Crystal & Space group & System & experimental value & Functional & Remark & Result \\
\hline
Cu₂ZnTe₃ & Cc, monoclinic & - & - & r2SCAN+rVV10 & - & resistivity times mean free path along worst axis 18.0 ×10⁻¹⁶ Ω m² \\
TiPd₆Ag & P4/mmm, tetragonal & - & - & r2SCAN meta-GGA & - & shear modulus 54.0 GPa; Young's modulus 147 GPa; Poisson ratio 0.36; density 10.9 g/cm³; hydrostatic bulk modulus 172 GPa; universal anisotropy index 2.0 \\
EuCuAs & P4/nmm, tetragonal & - & - & r2SCAN meta-GGA & doubtful: it includes the strain energy of another functional's geometry & energy relative to the I41md structure 82.81 meV/atom \\
a-Zr₅₄Ni₄₆ & - & - & - & r2SCAN meta-GGA & a learned potential made the glass; this method failed its lab check & total thermal conductivity (100 K) 1.93 W/(m K); total thermal conductivity (150 K) 2.71 W/(m K); total thermal conductivity (200 K) 3.46 W/(m K); total thermal conductivity (250 K) 4.21 W/(m K); total thermal conductivity (400 K) 6.50 W/(m K); total thermal conductivity (500 K) 8.06 W/(m K) \\
Pb2TeO6 & P-31c & - & - & r2SCAN shifted to the HSE06 gap & - & calculated onset above band gap 0.46 eV; onset of direct absorption at 10 per μm 3.39 eV; direct absorption at 589 nm 0.00 per μm; efficiency of an ideal solar cell 0.5 μm thick by direct absorption 7.4 % \\
Mg₂PdSi₂ & C2/m, monoclinic & - & - & r2SCAN meta-GGA & - & states at the Fermi level per eV per atom of its element (Pd 4d) 0.16; states at the Fermi level per eV per atom of its element (Si 3p) 0.38 \\
NaLuPo2 & R-3m & - & - & r2SCAN+rVV10 & - & field gradient Vzz (Na) -0.063 ×10²¹ V/m²; field gradient's asymmetry (Na) 0.00; quadrupole coupling size (Na) 0.157 MHz; highest NQR line (Na) 0.079 MHz; field gradient Vzz (Lu) -1.26 ×10²¹ V/m²; field gradient's asymmetry (Lu) 0.00 \\
La₂CrO₂Se₂ & P1̄, triclinic & - & - & r2SCAN meta-GGA & without LO-TO splitting & top optical phonon 501 cm-1 \\
A-site-ordered perovskite HoCu₃Fe₄O₁₂ & Im3̄, cubic & - & - & r2SCAN+U & - & bulk over shear modulus 2.08; longitudinal sound speed 7.36 km/s; transverse sound speed 3.99 km/s; mean sound speed 4.45 km/s; Debye temperature 616 K; minimum lattice thermal conductivity 1.8 W/(m K) \\
Pb₂CdUO₈ & Pmmm, orthorhombic & - & - & r2SCAN meta-GGA & - & bulk modulus 132 GPa \\
La₂CoGa₆ & Fm3̄m, cubic & - & - & r2SCAN meta-GGA & - & mean Bader charge (La) 1.34 e; mean Bader charge (Co) -0.30 e; mean Bader charge (Ga) -0.40 e \\
HoIn & Pm3̄m, cubic & - & volume 26.88 Å³/atom (diffraction) & r2SCAN meta-GGA & - & volume 25.8 Å³/atom \\
Zr₇Bi & Fm3̄m, cubic & - & - & r2SCAN meta-GGA & - & field gradient Vzz (Bi) 0.00 ×10²¹ V/m² \\
TiVCu & P4/nmm, tetragonal & - & - & r2SCAN meta-GGA & - & shear modulus 62 GPa; Young's modulus 160 GPa \\
Ir2HfIn & I4/mmm & - & - & r2SCAN meta-GGA & - & states at the Fermi level per eV per atom of its element (Ir 5d) 0.19; states at the Fermi level per eV per atom of its element (Hf 5d) 0.23; states at the Fermi level per eV per atom of its element (In 5s) 0.022; states at the Fermi level per eV per atom of its element (In 5p) 0.13 \\
ScHfCuGa & F-43m & - & - & r2SCAN meta-GGA & - & electrons per atom (filled shells, Sc 3d) 1.9; band centre from the Fermi level (filled shells, Sc 3d) -1.91 eV; electrons per atom (filled shells, Hf 5d) 3.2; band centre from the Fermi level (filled shells, Hf 5d) -2.18 eV; electrons per atom (filled shells, Cu 3d) 9.7; band centre from the Fermi level (filled shells, Cu 3d) -3.33 eV \\
MgSiO3 post-perovskite & Cmcm & +1.2% uniaxial strain along [100] & - & r2SCAN+D3(BJ) & - & energy relative to the unstrained cell 2.053 meV/atom; uniaxial stress, positive in tension 7.288 GPa \\
Ti₅MnIr₆ & P2/m, monoclinic & - & - & r2SCAN meta-GGA & - & energy of formation -0.89 eV/atom \\
C₆HN₂OS₄ & Fdd2, orthorhombic & - & - & r2SCAN+rVV10 & - & unscreened plasma energy of free electrons 0.65 eV; least unscreened plasma energy over polarisations 0.32 eV; lowest plasmon 0.58 eV; width of clear window above plasmon 1.02 eV; sunlight absorbed by an opaque piece 76 %; daylight through a 10 nm film 76 % \\
Ca₄LaZn₅ & P4/mmm, tetragonal & - & - & r2SCAN meta-GGA & - & volume 24.9 Å³/atom \\
Co₂O₃ & Ia3̄, cubic & - & - & OFR2 & - & volume 8.6 Å³/atom \\
Cs₃LiFeO₄ & Cc, monoclinic & - & - & HSE06 hybrid DFT & - & calculated least direct gap 2.68 eV \\
amorphous InGaZnO4 & - & substitutional W on the Ga site, averaged over sites & - & HSE06 hybrid DFT & this method failed its lab check; a learned potential made the glass; only 1 of 6 sites gave a value & transition level above valence band (+1/0) 3.28 eV; transition level below conduction band (+1/0) -0.50 eV; transition level above valence band (0/-1) 3.91 eV; transition level below conduction band (0/-1) -1.13 eV \\
Y₂Pt₅B & Cm, monoclinic & - & - & r2SCAN meta-GGA & - & interband ε2 (0.5 eV) 50; interband ε2 (0.75 eV) 47; interband ε2 (1 eV) 39; interband ε2 (1.25 eV) 39; interband ε2 (1.5 eV) 27; interband ε2 (2 eV) 20 \\